DFT results

- elpasolite Cs2NaInF6: r²SCAN volume 17.5 Å³ per atom [experiment: volume = 17.65 Å³/atom (diffraction)]
- NbHS2 (#194): rev-vdW-DF2 volume 15.1 Å³ per atom
- PdAl2S4 (#70): r²SCAN volume 25.2 Å³ per atom
- LaRhSi (#198): r²SCAN volume 21.8 Å³ per atom
- Ti4Nb9 (#87): r²SCAN volume 17.7 Å³ per atom
- 3C-SiC (F-43m): r²SCAN volume 10.4 Å³ per atom [experiment: volume = 10.35 Å³/atom (diffraction)]
- Cs3BAs2 (#14): r²SCAN+rVV10 volume 40.1 Å³ per atom
- Hf5CoBi3 (#193): r²SCAN volume 21.3 Å³ per atom
- Cs3SrCl5 (#8): PBEsol volume 35.5 Å³ per atom
- copper, -2.25% biaxial strain in the (001) plane: LDA volume 10.7 Å³ per atom [experiment: unstrained Cu (Fm-3m): volume = 11.81 Å³/atom (diffraction)]
- CuMn2F6 (#14): r²SCAN+U volume 11.5 Å³ per atom
- BaHfCo4Si4 (P4/mmm): r²SCAN volume 15.7 Å³ per atom